Calculated properties

| formula | space group | case | functional | remark | result | measured |
|---|---|---|---|---|---|---|
| Cl1 P1 Sr2 | R-3m, No. 166 | - | PET-OMat-S (machine-learned potential) | - | volume 30.6 Å³/atom | - |
| TiMo intermetallic | Fd-3m, No. 227 | - | GGA-PBEsol | doubtful | ⟨vF⟩ 3.898 10⁵ m/s | - |
| cobalt iridium phosphide CoIrP | F-43m, No. 216 | (100) surface plane, outermost layer half a plane of P, subsurface CoIr | r2SCAN meta-GGA | - | average surface stress (fxx + fyy)/2 (positive in tension) 1.7 N/m | - |
| strontium nickel ruthenium germanide SrNiRuGe2 | I-4m2, No. 119 | -1.6% (100) biaxial strain | SCAN | - | D(E) averaged from about 0.2 eV below to about 0.2 eV above EF 0.328 states/eV per atom | - |
| Al1 Ga3 N2 P2 | Cm, No. 8 | uniaxially strained by -0.75% along [010] | GGA-PBEsol | - | volume 15.1 Å³/atom | - |
| Mn2PdAl3 intermetallic | P4/mmm, No. 123 | ↑↓↑↓ spin stacking of (100) planes | MS-PBEl | - | D(E) averaged from about 0.4 eV below to about 0.4 eV above EF 0.499 states/eV per atom; largest single-site spin moment (m_max) 2.197 μB | - |
| Cu2 S2 Se1 Sn1 | Cmc21, No. 36 | (001) surface plane, outermost layer 2 S, subsurface Se | r2SCAN meta-GGA | - | vacuum work function 6.02 eV | - |
| Co4Al intermetallic | I4/m, No. 87 | - | r2SCAN meta-GGA | - | plasma frequency ωp 6.26 eV; Fermi velocity vF (rms) 5.19 ×10⁵ m/s; product of resistivity and mean free path 8.99 ×10⁻¹⁶ Ω m²; min. plasma freq. 6.07 eV; ħω_p (max) 6.63 eV; ρ × λ (best axis) 6.67 ×10⁻¹⁶ Ω m² | - |
| lutetium manganese silicide LuMn2Si2 | I4/mmm, No. 139 | - | r2SCAN meta-GGA | doubtful | lowest zone-center optical phonon frequency (negative if imaginary) 138.2 cm-1 | - |
| caesium manganese bromide | P63/mmc, No. 194 | - | RPBE | - | unit-cell edge length a 8.208 angstrom; unit-cell parameter c 6.721 angstrom | a = 7.618, c = 6.519 Å (diffraction) |
| magnesium zinc oxide MgZn4O5 | Cmc21, No. 36 | - | r2SCANh | - | formation energy from the elements -1.91 eV per atom | - |
| rutile magnesium difluoride | P42/mnm, No. 136 | - | r2SCAN meta-GGA | - | avg. Bader vol. (Mg) 4.5 Å^3; avg. Bader vol. (F) 14.0 Å^3 | - |